NaCl was studied in PBEsol, where its coefficient of linear expansion at 300 K averaged over the three principal axes equals 37.95 ppm/°C, its heat-capacity-weighted average of the mode Grüneisen parameters at 300 K equals 1.644, its molar heat capacity at constant pressure and 300 K equals 50.50 J/(mol K) and its absolute entropy at 298.15 K equals 71.86 J/(mol K). As measured, it has a linear thermal expansion coefficient of 39.7 10⁻⁶/K (293 K), a Grüneisen parameter of 1.55, a heat capacity of 12 cal/(mol K) (298 K) and a standard entropy of 72.13 J/(mol K) (halite, 298 K).

Within PET-MAD, harmonic (on a structure that the potential relaxed and DFT didn't), HfBeB (Pmmm) is found to have a MLIP ratio of the top to the bottom of the first phonon gap (1 if gapless) of 1.99, a zero-point vibrational energy (ZPVE) from a machine-learning interatomic potential of 71.9 meV per atom, a vibrational entropy at 298 K by a learned potential of 55.2 J/(mol K) and a harmonic heat capacity at 298 K by a learned potential of 54.6 J/(mol K).

Within PET-OMAD-S (machine-learned potential), ordered CdTe$_{0.75}$Se$_{0.25}$ (Cm) is found to have a coefficient of linear expansion at 300 K averaged over the three principal axes of 4.535 ppm/°C, a heat-capacity-weighted average of the mode Grüneisen parameters at 300 K of 0.466, a molar heat capacity at constant pressure and 300 K of 48.68 J/(mol K) and an absolute entropy at 298.15 K of 94.06 J/(mol K).

TlNi$_2$S$_2$ (I4/mmm) (double counting: fixed, kelvin: 600) was studied in PBEsol+DMFT at 600 K with a fixed double counting, where its magnetic-ion PDOS normalized to the total DOS at the poorer DMFT gap edge (0 when the gap is absent or determined by a wide band) equals 0.0 % and its electronic heat capacity coefficient by DMFT equals 16.0 mJ/(mol K²). When TlNi2S2 (I4/mmm) is measured, the Sommerfeld coefficient is 30.55 mJ/(mol K²) (below 6 K, from the heat capacity, on a single crystal).

RbLiSe (P4/nmm) was studied in PBEsol, where its absolute entropy at 298.15 K equals 113.22 J/(mol K).

Within self-consistent phonons (a learned potential corrected by r2SCAN, on DFT's structure as the potential relaxed it when warm), NaCd$_2$SbTe (P-3m1) (temperature: 600) is found to have a lowest static phonon frequency in the supercell at 600 K (SCPH, r2SCAN-corrected potential) of 12 cm^-1, a lowest static phonon frequency among unit-cell-doubling modes at 600 K from SCPH using an r²SCAN-corrected interatomic potential of 12 cm^-1, a static SCPH frequency of the lowest zone-center optical mode at 600 K using an r2SCAN-corrected MLIP of 21 cm^-1, an anharmonicity score σ^A at 600 K from SCPH using an r2SCAN-corrected MLIP of 0.46, a SCPH lattice vibrational free energy at 600 K (r2SCAN-corrected machine-learned force field) of -252.6 meV per atom and a SCPH vibrational entropy S$_{vib}$ at 600 K (r2SCAN-corrected potential) of 326.0 J/(mol K).

CrB-type ScSi was studied in PBEsol, harmonic, at constant volume, where its PBEsol harmonic phonon heat capacity C$_V$ at 298 K equals 43.6 J/(mol K).

AlVO4 (Cmcm) was studied in PBEsol, harmonic, at constant volume, where its PBEsol harmonic phonon heat capacity C$_V$ at 298 K equals 102.6 J/(mol K).

SrZn$_2$As$_2$ (P-3m1) was studied in PBEsol, where its lowest q = 0 optical phonon frequency ν$_{opt}$ (minus sign if imaginary) equals 57.11 cm^-1, its coefficient of linear expansion at 300 K averaged over the three principal axes equals 13.89 ppm/°C, its linear thermal expansion coefficient perpendicular to the c axis at 300 K equals 12.15 ppm/°C, its α$_c$ at 300 K equals 17.38 ppm/°C, its heat-capacity-weighted average of the mode Grüneisen parameters at 300 K equals 1.405 and its molar heat capacity at constant pressure and 300 K equals 121.80 J/(mol K).

Sc$_2$RhSi$_2$ (P4/mbm) was studied in r2SCAN, harmonic, where its r2SCAN ratio of the top to the bottom of the first phonon gap (1 if gapless) equals 1.11, its phonon zero-point energy computed with the r2SCAN functional equals 44.5 meV per atom and its phonon entropy at 298 K calculated with r2SCAN equals 127.5 J/(mol K).

GdGeSbO6 (P312) was studied in PBEsol, harmonic, where its S$_{vib}$ (298 K, PBEsol) equals 168.3 J/(mol K), its min ω$_{ph}$(q) over cell-doubling q (PBEsol, < 0 if imaginary) equals 46 cm^-1, its PBEsol maximum zone-center phonon frequency without the nonanalytic term equals 681 cm^-1, its mean vibrational frequency calculated with the PBEsol functional equals 372 cm^-1, its PBEsol zero-point energy equals 69.3 meV per atom and its ratio of upper to lower edge frequency of the lowest phonon band gap (PBEsol, 1 if no gap) equals 1.03.

Within PBEsol, Pb$_3$CdS$_4$ (R-3m) is found to have a lowest q = 0 optical phonon frequency ν$_{opt}$ (minus sign if imaginary) of 41.65 cm^-1, a coefficient of linear expansion at 300 K averaged over the three principal axes of 18.42 ppm/°C, a heat-capacity-weighted average of the mode Grüneisen parameters at 300 K of 2.187, a molar heat capacity at constant pressure and 300 K of 199.68 J/(mol K) and an absolute entropy at 298.15 K of 342.88 J/(mol K).

NbBeB (P63/mmc) was studied in PBEsol, harmonic, where its ratio of upper to lower edge frequency of the lowest phonon band gap (PBEsol, 1 if no gap) equals 1.56, its PBEsol zero-point energy equals 91.0 meV per atom, its S$_{vib}$ (298 K, PBEsol) equals 36.9 J/(mol K) and its PBEsol harmonic phonon heat capacity C$_V$ at 298 K equals 47.7 J/(mol K).

L10 PdAu was studied in PBEsol, where its coefficient of linear expansion at 300 K averaged over the three principal axes equals 11.29 ppm/°C, its heat-capacity-weighted average of the mode Grüneisen parameters at 300 K equals 2.488, its molar heat capacity at constant pressure and 300 K equals 50.48 J/(mol K) and its absolute entropy at 298.15 K equals 80.20 J/(mol K).

AcN (P6$_3$mc) was studied in r2SCAN, harmonic, where its ratio of the upper to the lower edge of the first phononic band gap (r2SCAN, 1 if gapless) equals 1.61, its phonon zero-point energy computed with the r2SCAN functional equals 41.1 meV per atom and its phonon entropy at 298 K calculated with r2SCAN equals 64.2 J/(mol K).

Within PBEsol, AlGa$_2$P$_2$As (I-4m2) is found to have a lowest q = 0 optical phonon frequency ν$_{opt}$ (minus sign if imaginary) of 80.73 cm^-1, an average high-frequency dielectric constant of 10.60, a coefficient of linear expansion at 300 K averaged over the three principal axes of 4.637 ppm/°C, a heat-capacity-weighted average of the mode Grüneisen parameters at 300 K of 0.643, a molar heat capacity at constant pressure and 300 K of 132.00 J/(mol K) and an absolute entropy at 298.15 K of 161.16 J/(mol K).

Within a learned potential, harmonic, at constant volume, on a structure that the potential relaxed and DFT didn't, Li2RhSi3 (P63/mmc) (element: Si) is found to have a harmonic heat capacity at 298 K by a learned potential of 129.6 J/(mol K).

Na$_2$TmTl$_5$ (P4/mmm) was studied in PET-OMat, quasi-harmonic to first order, at constant pressure (on a structure that the potential relaxed and DFT didn't), where its constant-pressure heat capacity at 300 K from a machine-learning potential equals 206.4 J/(mol K).

Within PBEsol, quasi-harmonic to first order, at constant pressure, with the electrons' part, if any, Hf$_5$NiSb$_3$ (P6$_3$/mcm) is found to have a PBEsol specific heat at constant pressure at 300 K of 224.1 J/(mol K).

La$_2$O$_2$Se (P-3m1) was studied in PBEsol, where its coefficient of linear expansion at 300 K averaged over the three principal axes equals 9.539 ppm/°C, its heat-capacity-weighted average of the mode Grüneisen parameters at 300 K equals 1.566, its molar heat capacity at constant pressure and 300 K equals 113.35 J/(mol K) and its absolute entropy at 298.15 K equals 144.40 J/(mol K).

cubic Laves phase LaAl$_2$ was studied in r2SCAN with the coupling to phonons, where its electronic specific heat coefficient γ calculated with r2SCAN equals 6.97 mJ/(mol K²). Experimentally, it has a Sommerfeld coefficient of 11.01 mJ/(mol K²) (cubic Laves, specific heat).

SrAlSiH (P3m1) was studied in PBEsol, where its absolute entropy at 298.15 K equals 89.48 J/(mol K).

SrCuBi (P6$_3$/mmc) (element: Sr) was studied in a learned potential, harmonic, on a structure that the potential relaxed and DFT didn't, where its MLIP ratio of the top to the bottom of the first phonon gap (1 if gapless) equals 1, its zero-point vibrational energy (ZPVE) from a machine-learning interatomic potential equals 18.7 meV per atom, its vibrational entropy at 298 K by a learned potential equals 136.5 J/(mol K), its MLIP-predicted mean strontium phonon frequency equals 103 cm^-1 and its one-dimensional root-mean-square displacement of strontium at 298 K (MLIP) equals 0.105 Å.

CaF2-type CoSi$_2$ was studied in PET-OMAD-S (machine-learned potential), where its coefficient of linear expansion at 300 K averaged over the three principal axes equals 6.446 ppm/°C, its heat-capacity-weighted average of the mode Grüneisen parameters at 300 K equals 1.345, its molar heat capacity at constant pressure and 300 K equals 63.69 J/(mol K) and its absolute entropy at 298.15 K equals 59.37 J/(mol K). When it is measured, the linear thermal expansion coefficient is 10.14 10⁻⁶/K, the heat capacity is 15.62 cal/(mol K) (293 K) and the standard entropy is 15.3 cal/(mol K) (CaF2 type, 298 K).